First-principles data

When CdYCsSe3 (Cmcm) is measured, the optical gap is 2.54 eV (for light along the 11.1 Å axis, at an unstated temperature, by optical absorption, on a single crystal). G0W0 from r2SCAN predicts that CdYCsSe3 [Cmcm] has a theoretical fundamental band gap from G₀W₀ of 3.74 eV.
r2SCAN meta-GGA predicts that AgMg6Sc [P4/mmm] has a rigidity modulus of 28.5 GPa, a modulus of elasticity in tension of 71.3 GPa, a lateral contraction ratio ν of 0.25, a mass per unit volume of 2.92 g/cm3, a bulk modulus of elasticity of 47.7 GPa and a universal anisotropy of 2.4.